First-principles data

C$_{10}$H$_{4}$ClMnO$_{4}$S (space group P$\bar{1}$, triclinic) by r2SCAN+rVV10 -> volume 12.8 Å³/atom [lab value: volume = 13.38 Å³/atom (133 K, diffraction)]
InYBa$_{3}$Sb$_{4}$ (space group P6$_{3}$mc, hexagonal) by r²SCAN -> volume 36.8 Å³/atom
Cd4Mg3S6Se (space group R3m) by r²SCAN -> volume 24.7 Å³/atom
Sr3Ag (space group Cmcm) by r²SCAN -> volume 43.2 Å³/atom
SbInS$_{3}$ (space group R3c, rhombohedral) by MACE-MPA-0 (machine-learned potential) -> volume 25.5 Å³/atom
VNb$_{2}$TaSe$_{8}$ (space group R3m, rhombohedral) by r2SCAN+rVV10 -> volume 21.9 Å³/atom
RuLaLiH$_{6}$ (space group P3m1, trigonal) by r²SCAN -> volume 9.9 Å³/atom
B2 GaRu by r2SCAN-L -> volume 13.7 Å³/atom [lab value: volume = 13.64 Å³/atom (diffraction)]
CsSrLa3Te10 (space group I4mm), no spin by rev-vdW-DF2 -> volume 34.1 Å³/atom
cerium hexaboride (space group Pm$\bar{3}$m, cubic) by optB86b-vdW -> volume 9.9 Å³/atom [lab value: volume = 10.14 Å³/atom (298 K, diffraction)]
InLi$_{4}$F$_{7}$ (space group P$\bar{1}$, triclinic) by r²SCAN -> volume 11.8 Å³/atom
silver gallium disulfide (space group P2/m, monoclinic) by r²SCAN -> volume 22.0 Å³/atom [lab value: AgGaS2 (I-42d): volume = 21.30 Å³/atom (diffraction)]